Q: What does r2SCAN meta-GGA give for Pd3BaH6 (#146)?
A: The atomic volume is 12 A^3/atom.

Task: estimate the HSE06 hybrid DFT result for Ti7HfN8O4 (#44).
Answer: atomic volume 14 A^3/atom

Q: What does DFT (PBEsol) give for Pt2PbSrBa2O6 (#8) (-1.6% (010) biaxial strain)?
A: The atomic volume is 16 A^3/atom.

Q: What does DFT-LDA give for CrTiC2 (#160)?
A: The atomic volume is 9 A^3/atom.

Task: estimate the r2SCAN meta-GGA result for Al4V2Zr (#139).
Answer: atomic volume 16 A^3/atom

Task: estimate the r2SCAN meta-GGA result for ScAuIn (P-62c).
Answer: atomic volume 20 A^3/atom

Task: estimate the DFT (PBEsol) result for ZnPdLa2As2O2 (#115) (+2.4% (110) biaxial strain).
Answer: atomic volume 19 A^3/atom

Task: estimate the r2SCAN meta-GGA result for Rh5Zr4Ca (#123).
Answer: atomic volume 18 A^3/atom

Q: What does r2SCAN meta-GGA give for RuCu3Al3 (R3m) (+2% uniaxial strain along [11-20])?
A: The atomic volume is 13 A^3/atom.

Q: What does r2SCAN meta-GGA give for TiCrN2 (#63)?
A: The atomic volume is 10 A^3/atom.

Task: estimate the r2SCAN+rVV10 result for BiThNTe2 (P4/nmm).
Answer: atomic volume 29 A^3/atom

Q: What does HSE06 hybrid DFT give for xenotime YPO4?
A: The atomic volume is 12 A^3/atom.
Experiment gives YPO4 (I41/amd) a volume of 11.90 Å³/atom (diffraction).

Task: estimate the PET-OMat-S (machine-learned potential) result for BiNi2SbAsP (#4).
Answer: atomic volume 18 A^3/atom

Q: What does r2SCAN meta-GGA give for SrYRh2 (P4/mmm)?
A: The atomic volume is 22 A^3/atom.

Q: What does r2SCAN meta-GGA give for Tl3K3H4F2 (#5)?
A: The atomic volume is 22 A^3/atom.

Q: What does r2SCAN meta-GGA give for Au3CuY3CaSi4 (#194)?
A: The atomic volume is 20 A^3/atom.